First-principles data

| Crystal | Symmetry | System | Functional | V/N [Å³/atom] | experiment |
|---|---|---|---|---|---|
| Au3Pt4Si | P4/mmm, #123 | at a pressure of 9 GPa | PBEsol | 14.9 | - |
| CrTeSe | C2/m, #12 | - | r²SCAN+rVV10 | 24.0 | - |
| Dy4AsS3 | Pm-3m, #221 | - | r²SCAN | 21.8 | - |
| Ti12HfIn3 | Imm2, #44 | - | PET-OMat-S (machine-learned potential) | 18.4 | - |
| Sn5TeSe4 | C2/m, #12 | at a pressure of 3 GPa | TM | 25.9 | - |
| Nb2P | Pnma, #62 | - | PET-OMat-S (machine-learned potential) | 16.1 | Nb2P (Pmma): volume = 15.89 Å³/atom (diffraction) |
| Sr2Pd3Bi3 | Immm, #71 | - | r²SCAN+rVV10 | 26.6 | - |
| LaY4Si2O12 | C2/m, #12 | - | PBEsol | 12.4 | - |
| (La0.104Lu0.896)2O3 | Ia-3, #206 | substitutionally disordered alloy | r²SCAN | 14.3 | - |
| Ag2TlInI4 | P2/m | - | PBEsol | 32.5 | - |
| MgHfNbC | P2/m | 1 + 1 superlattice | PET-MAD-S 1.6 (machine-learned potential) | 16.9 | - |
| RbCsSc2S4 | P-6m2, #187 | - | WC | 24.2 | - |
| Mn2CuPdNi2 | P4/mmm, #123 | at a pressure of 4 GPa | PBEsol | 12.0 | - |
| NbPd4Au2 | P1 | - | r²SCAN | 15.9 | - |
| Hf3Al | Pm-3n | - | LDA | 19.3 | - |
| Sn2WMoSe8 | P3m1 | - | r²SCAN+rVV10 | 23.0 | - |
| KPu(PO4)2 | C2/m, #12 | - | r²SCAN | 15.9 | - |
| β-BiB3O6 | - | - | r²SCAN | 10.4 | BiB3O6 (C2): volume = 11.13 Å³/atom (diffraction) |
| Pd14AuSn | Amm2 | - | r²SCAN | 15.4 | - |
| Ba4SiGeO8 | Pm, #6 | - | HSE06 | 18.3 | - |
| tetradymite-type Sb2Te2S | - | - | rVV10 | 31.2 | - |
| Pt5Zn3 | Cmmm, #65 | - | r²SCAN | 14.5 | - |
| Sc2RuIr | Cmmm, #65 | - | r²SCAN | 16.4 | - |
| C19H13BrO | P-1, #2 | - | r²SCAN+rVV10 | 10.1 | - |